{"formula": "zircon-type YVO4", "case": "at 600 K", "xc": "r²SCAN", "lattice thermal conductivity [W/(m K)]": 4.6, "isotopically pure lattice thermal conductivity [W/(m K)]": 4.6, "lattice thermal conductivity in 100 nm grains [W/(m K)]": 3.9, "lattice thermal diffusivity [mm²/s]": 1.6, "isochoric heat capacity [MJ/(m³ K)]": 2.83, "heat capacity weighted anharmonic linewidth percent of frequency": 4.1}
{"formula": "K2Li14Pb3O14", "sg": "Immm", "case": "at 300 K", "xc": "r²SCAN", "lattice thermal conductivity [W/(m K)]": 2.1, "isotopically pure lattice thermal conductivity [W/(m K)]": 2.1, "lattice thermal conductivity in 100 nm grains [W/(m K)]": 1.7, "lattice thermal diffusivity [mm²/s]": 0.74, "isochoric heat capacity [MJ/(m³ K)]": 2.82, "heat capacity weighted anharmonic linewidth percent of frequency": 5.2}
{"formula": "YAgTeSe", "sg": "Cmm2", "case": "at 300 K", "xc": "r²SCAN+rVV10", "lattice thermal conductivity [W/(m K)]": 0.95, "isotopically pure lattice thermal conductivity [W/(m K)]": 0.96, "lattice thermal conductivity in 100 nm grains [W/(m K)]": 0.76, "lattice thermal diffusivity [mm²/s]": 0.63, "isochoric heat capacity [MJ/(m³ K)]": 1.52, "heat capacity weighted anharmonic linewidth percent of frequency": 6.5}
{"formula": "ordered Mg0.5Hg0.5SnAs2", "sg": "I-4", "case": "at 600 K", "xc": "r²SCAN+rVV10", "lattice thermal conductivity (a) [W/(m K)]": 1.1, "lattice thermal conductivity (b) [W/(m K)]": 1.1, "lattice thermal conductivity (c) [W/(m K)]": 0.95}
{"formula": "K4BeAs2", "sg": "R-3m", "case": "at 300 K", "xc": "r²SCAN+rVV10", "lattice thermal conductivity (a) [W/(m K)]": 1.5, "lattice thermal conductivity (b) [W/(m K)]": 1.5, "lattice thermal conductivity (c) [W/(m K)]": 1.2}
{"formula": "Ca2ScTaO6", "sg": "P2_1/m", "case": "at 300 K", "xc": "r²SCAN", "lattice thermal conductivity (a) [W/(m K)]": 3.9, "lattice thermal conductivity (b) [W/(m K)]": 4.9, "lattice thermal conductivity (c) [W/(m K)]": 3.7}
{"formula": "MgB2C2", "sg": "Pnnm", "case": "at 300 K", "xc": "r²SCAN", "lattice thermal conductivity [W/(m K)]": 49, "isotopically pure lattice thermal conductivity [W/(m K)]": 56, "lattice thermal conductivity in 100 nm grains [W/(m K)]": 32, "lattice thermal diffusivity [mm²/s]": 22, "isochoric heat capacity [MJ/(m³ K)]": 2.25, "heat capacity weighted anharmonic linewidth percent of frequency": 0.85}
{"formula": "BiVO4", "sg": "Pbcn", "case": "at 300 K", "xc": "r²SCAN", "lattice thermal conductivity [W/(m K)]": 1.3, "isotopically pure lattice thermal conductivity [W/(m K)]": 1.4, "lattice thermal conductivity in 100 nm grains [W/(m K)]": 1.3, "lattice thermal diffusivity [mm²/s]": 0.56, "isochoric heat capacity [MJ/(m³ K)]": 2.39, "heat capacity weighted anharmonic linewidth percent of frequency": 5.7, "observed": "BiVO4 (C2/c): thermal conductivity 1.74 W/(m K) (polycrystal, 96% dense, 295 K, laser flash diffusivity with DSC heat capacity)"}
{"formula": "CoSnF6", "sg": "R-3", "case": "at 300 K", "xc": "r²SCAN+U", "lattice thermal conductivity [W/(m K)]": 5.5, "isotopically pure lattice thermal conductivity [W/(m K)]": 5.5, "lattice thermal conductivity in 100 nm grains [W/(m K)]": 4.3, "lattice thermal diffusivity [mm²/s]": 2.1, "isochoric heat capacity [MJ/(m³ K)]": 2.58, "heat capacity weighted anharmonic linewidth percent of frequency": 3.1}
{"formula": "MnZrO3", "sg": "R3c", "case": "at 300 K", "xc": "r²SCAN+U", "lattice thermal conductivity (a) [W/(m K)]": 6.9, "lattice thermal conductivity (b) [W/(m K)]": 6.9, "lattice thermal conductivity (c) [W/(m K)]": 7.6}
{"formula": "NdCrO3", "sg": "Pnma", "case": "at 300 K", "xc": "r²SCAN+U", "lattice thermal conductivity [W/(m K)]": 8.7, "isotopically pure lattice thermal conductivity [W/(m K)]": 8.8, "lattice thermal conductivity in 100 nm grains [W/(m K)]": 4.5, "lattice thermal diffusivity [mm²/s]": 3.1, "isochoric heat capacity [MJ/(m³ K)]": 2.77, "heat capacity weighted anharmonic linewidth percent of frequency": 1.6}
{"formula": "L10 MnPd", "case": "at 600 K", "xc": "r²SCAN", "remark": "metallic, and in good metals electrons carry most of the heat; by PBEsol, their part is 61 W/(m K) at 300 K; the lattice part leaves out scattering by electrons, so may be too high", "lattice thermal conductivity [W/(m K)]": 6.0, "isotopically pure lattice thermal conductivity [W/(m K)]": 6.1, "lattice thermal conductivity in 100 nm grains [W/(m K)]": 5.0, "lattice thermal diffusivity [mm²/s]": 2.1, "isochoric heat capacity [MJ/(m³ K)]": 2.78, "heat capacity weighted anharmonic linewidth percent of frequency": 1.8}
{"formula": "HgBeS2", "sg": "Pna2_1", "case": "at 600 K", "xc": "r²SCAN", "lattice thermal conductivity (a) [W/(m K)]": 0.98, "lattice thermal conductivity (b) [W/(m K)]": 1.0, "lattice thermal conductivity (c) [W/(m K)]": 0.94}
{"formula": "Cd2P3Cl", "sg": "C2/c", "case": "at 600 K", "xc": "r²SCAN", "lattice thermal conductivity (a) [W/(m K)]": 1.0, "lattice thermal conductivity (b) [W/(m K)]": 0.69, "lattice thermal conductivity (c) [W/(m K)]": 1.2}
{"formula": "ZnPtTeO6", "sg": "P-31c", "case": "at 300 K", "xc": "r²SCAN", "lattice thermal conductivity [W/(m K)]": 10, "isotopically pure lattice thermal conductivity [W/(m K)]": 10, "lattice thermal conductivity in 100 nm grains [W/(m K)]": 6.2, "lattice thermal diffusivity [mm²/s]": 3.7, "isochoric heat capacity [MJ/(m³ K)]": 2.68, "heat capacity weighted anharmonic linewidth percent of frequency": 1.3}
{"formula": "BaCr(PO4)2", "sg": "C2/m", "case": "at 600 K", "xc": "r²SCAN+U", "lattice thermal conductivity (a) [W/(m K)]": 1.6, "lattice thermal conductivity (b) [W/(m K)]": 2.6, "lattice thermal conductivity (c) [W/(m K)]": 1.1}